Simulation summary

Crystal & Symmetry & Case & Method & Volume [Å³ per atom] & measured \\
\hline
C$_{4}$Ti$_{3}$V & I4/mmm & - & hybrid DFT (HSE06) & 10 & - \\
AlMo$_{3}$Nb$_{3}$Ta & R3 & -0.75% (11$\bar{2}$0) biaxial strain & DFT (r2SCAN) & 17 & - \\
CdHg$_{7}$S$_{5}$Se$_{3}$ & P3m1 & - & DFT (r2SCAN) & 27 & - \\
Li4Pa3NpSe8 & R-3m & - & DFT (r2SCAN) & 24 & - \\
Pd12Pt3In & P4/mmm & - & DFT (r2SCAN) & 15 & - \\
NbTa$_{2}$Te$_{8}$W & Pmm2 & - & r2SCAN+rVV10 & 27 & - \\
divanadium phosphide & Pnma & - & DFT (r2SCAN) & 13 & - \\
Al$_{3}$Zr$_{2}$ & Fdd2 & -3% (001) biaxial strain & LAK & 18 & - \\
tungsten(VI) oxide & P6$_{3}$cm & - & DFT (r2SCAN) & 15 & WO3 (P21/c): volume = 13.24 Å³/atom (diffraction) \\
CsSr2I5 & I4/mcm & - & hybrid DFT (HSE06) & 44 & - \\
FrRhF4 & C2/c & - & DFT (r2SCAN) & 17 & - \\
CuGe$_{2}$O$_{6}$Sn & R3 & - & DFT-LDA & 11 & - \\
ordered Ge$_{0.875}$Si$_{0.125}$ & R3m & - & r2SCAN+SOC & 22 & - \\
Be$_{8}$CaN$_{6}$ & C2/m & - & DFT (r2SCAN) & 7 & - \\
Fe$_{7}$Ge$_{4}$ & Cmcm & - & DFT (r2SCAN) & 13 & - \\
AsMg$_{2}$Rh$_{3}$ & R$\bar{3}$m & - & DFT (r2SCAN) & 16 & - \\
GaMgPd & Pnma & - & DFT (r2SCAN) & 16 & - \\
Ga$_{2}$InPd$_{2}$Sc & P$\bar{3}$m1 & - & DFT (r2SCAN) & 17 & - \\
Pr3Ni6Ga2 & Im-3m & - & DFT (r2SCAN) & 17 & - \\
As$_{2}$Sc$_{3}$Se & Immm & - & DFT (r2SCAN) & 20 & - \\
Au2BiTe & R-3m & - & r2SCAN+rVV10 & 24 & - \\
HgSe$_{5}$Sn$_{4}$ & R$\bar{3}$m & - & PET-OMat-S (machine-learned potential) & 27 & - \\
CPd$_{8}$ & Fm$\bar{3}$m & - & DFT (r2SCAN) & 14 & - \\
MgAg & Pnma & - & DFT (r2SCAN) & 18 & MgAg (Pm-3m): volume = 18.00 Å³/atom (diffraction) \\